Calculations on the silver iron chloride AgFeCl5 (No. 15) with HSE06 yield a sizes of the largest moments within atomic spheres (Fe) of 3.90 μB, a sizes of the largest moments within atomic spheres (Ag) of 0.32 μB and a sizes of the largest moments within atomic spheres (Cl) of 0.17 μB.
With r2SCAN, we obtain for Pt4InSn12 (Im-3) a volume of 25 Å³ per atom.
With r2SCAN, we obtain for the La-Y-Mg compound LaYMg (No. 63) a field gradient Vzz (La) of -7.88 ×10²¹ V/m², a field gradient's asymmetry (La) of 0.54, a quadrupole coupling size (La) of 39.3 MHz, a highest NQR line (La) of 8.16 MHz, a field gradient Vzz (Y) of -2.63 ×10²¹ V/m² and a field gradient's asymmetry (Y) of 0.84.
Calculations on Mg5Pd4Ag (P4/mmm) with r2SCAN yield a states at the Fermi level per eV per atom of its element (Pd 4d) of 0.19 and a states at the Fermi level per eV per atom of its element (Ag 4d) of 0.029.
With the RPA on a reaction (on r²SCAN's orbitals, with some energies from r²SCAN+rVV10), we obtain for the gallium aluminum telluride GaAlTe3 (No. 9) (remark: with the correction of another form of a product) an energy given off on taking up O2 by the RPA of 9.34 eV per molecule.
With r2SCAN, we obtain for KNaSmTaO5 (P4/nmm) (at 300 K) a lattice thermal conductivity (a) of 3.2 W/(m K), a lattice thermal conductivity (b) of 3.2 W/(m K) and a lattice thermal conductivity (c) of 1.9 W/(m K).
With r²SCAN+rVV10 shifted to the HSE06 gap, we obtain for ICl2 (No. 1) a refractive index at 589 nm (at 13° from a) of 1.98, a refractive index at 589 nm (at 18° from b) of 2.44 and a refractive index at 589 nm (at 21° from c) of 2.79.
Calculations on the palladium sulfide Pd4S (No. 114) (ε_[110] = +2%, uniaxial) with PBEsol yield a volume of 14 Å³ per atom.
With r²SCAN+U+rVV10 and HSE06, we obtain for the iron chloride FeCl2 (No. 12) a strongest infrared line of 194 cm-1, a strongest infrared line's intensity of 208 km/mol, a total infrared intensity of 436 km/mol and a highest polar longitudinal frequency of 302 cm-1.
With r²SCAN+U, we obtain for Sr3Fe2(SeO3)6 (No. 167) (absolute temperature 300 K) a frequency below which heat is carried in 100 nm grains (50%) of 43 cm-1 and a frequency below which heat is carried in 100 nm grains (90%) of 105 cm-1.
With r2SCAN, we obtain for Cs4CdBi2 (R-3m) a volume of 59 Å³ per atom.
Calculations on Li6CuB4O10 (No. 1) with r²SCAN+U yield a mean Bader charge (Li) of 0.90 e, a mean Bader charge (Cu) of 1.22 e, a mean Bader charge (B) of 2.41 e and a mean Bader charge (O) of -1.63 e.
With r2SCAN, we obtain for the Ca-Ir-In compound Ca3Ir4In7 (No. 12) an interband ε2 (3 eV) of 8.2 and an interband ε2 (5 eV) of 6.3.
With r²SCAN+rVV10, we obtain for CuTe2Se2 (No. 15) a field gradient Vzz (Se) of -22.7 ×10²¹ V/m² and a field gradient's asymmetry (Se) of 0.70.
Calculations on the scandium hafnium phosphide Sc4HfP5 (No. 71) with r2SCAN yield a states at Fermi level with spin-orbit coupling of 0.18 per eV per atom and a cohesive energy with spin-orbit coupling of 5.56 eV/atom.
Calculations on substitutional Ir on the Pt site (Ir_Pt) in Cr3Si-type Ti3Pt (25% Ir doping) with LDA yield a density of states within about 0.4 eV of the Fermi level of 1.198 states/eV per atom.
With r²SCAN+DMFT at 600 K with a fixed double counting, we obtain for ZrTi2Fe2Rh3Sn3 (No. 44) (double counting: fixed, bands: r2scan, kelvin: 600) a magnetic ions' share of the states at the poorer edge of the gap by DMFT, taken as 0 if there is no gap or a wide band sets it of 0.00 %.
Calculations on holes in β-Ag2HgI4 with HSE06 with spin–orbit coupling yield a highest power factor over relaxation time (300 K) of 7.1 ×10¹⁰ W/(m K² s), a highest power factor over relaxation time (600 K) of 20 ×10¹⁰ W/(m K² s) and a highest power factor over relaxation time (900 K) of 34 ×10¹⁰ W/(m K² s).
Calculations on the potassium sodium vanadium fluoride K2NaVF6 (No. 166) with r²SCAN+U (remark: has imaginary modes; without LO-TO splitting) yield a highest zone-center phonon of 557 cm⁻¹.
With HSE06, we obtain for In on Zn's site next to a vacancy of O in wurtzite ZnO (P63mc) a binding energy (positive if they attract) (Fermi level at the valence band's top) of -1.29 eV, a binding energy (positive if they attract) (Fermi level at mid-gap) of -0.16 eV, a binding energy (positive if they attract) (Fermi level at the conduction band's bottom) of 0.57 eV and a binding energy (positive if they attract) (between neutral defects) of 0.57 eV.
With r²SCAN+rVV10, we obtain for TeF4 (No. 19) a percent change of axes for 1 percent of volume (a) of 0.56, a percent change of axes for 1 percent of volume (b) of 0.04 and a percent change of axes for 1 percent of volume (c) of 0.39.
With r2SCAN, we obtain for the samarium rhodium silicide SmRhSi3 (No. 107) a states at the Fermi level of 0.31 per eV per atom.
With r2SCAN, we obtain for the Mn-Pd-Au compound MnPd2Au (No. 123) an interband ε2 (0.5 eV) of 19, an interband ε2 (0.75 eV) of 13, an interband ε2 (1 eV) of 12, an interband ε2 (1.25 eV) of 14, an interband ε2 (1.5 eV) of 18 and an interband ε2 (2 eV) of 31.
With r2SCAN, we obtain for the zirconium iridium silicide Zr2Ir3Si5 (No. 72) a bulk modulus of 200 GPa.
Calculations on the cesium copper iridium bromide CsCuIrBr6 (No. 5) with r²SCAN+rVV10 shifted to the HSE06 gap yield a refractive index at 589 nm (along b) of 2.10, a refractive index at 589 nm (at 9° from c) of 1.97 and a refractive index at 589 nm (nearly perpendicular to the bc plane) of 2.16.
With r2SCAN, we obtain for the dysprosium tungsten oxide Dy2WO6 (No. 15) a formation energy of -3.3 eV per atom. When it is measured, the formation enthalpy is -2866 kJ/mol (298 K).
With r2SCAN, we obtain for the calcium magnesium indium nitride Ca2Mg2In2N (No. 141) a nearest neighbours (Mg–N) of 2.11 Å, a nearest neighbours (Ca–N) of 2.44 Å and a nearest neighbours (In–In) of 3.00 Å.
Calculations on La3BO3N2 (Pnma) with r²SCAN with spin–orbit coupling yield a undoped conductivity over relaxation time (900 K) of 0.00059 ×10¹⁸ per Ω m s.
With HSE06, we obtain for the BiOS (1 1 2) surface (No. 139) (top layer Bi, then S, from the bulk band edges) a surface electron affinity of 3.7 eV.
Calculations on ordered Mg0.5Cd0.5S (No. 115) with a hybrid's calculation of manganese's light (HSE06 ΔSCF on r²SCAN+U's structure, scaled to measurement) yield an energy of Mn²⁺'s emission of 2.166 eV.
With r²SCAN+rVV10, we obtain for a (1 0 0)-oriented surface of gallium selenide GaSe (No. 45) a surface energy of 0.4 J/m².
Calculations on the dysprosium cobalt hydride DyCoH6 (No. 166) with r²SCAN shifted to the HSE06 gap yield a refractive index at long wavelengths of 2.49, an electronic permittivity of 6.20, a refractive index at 589 nm of 2.62, a birefringence at long wavelengths of 0.083, a birefringence at 589 nm of 0.102 and an onset of direct absorption at 1 per μm of 3.49 eV.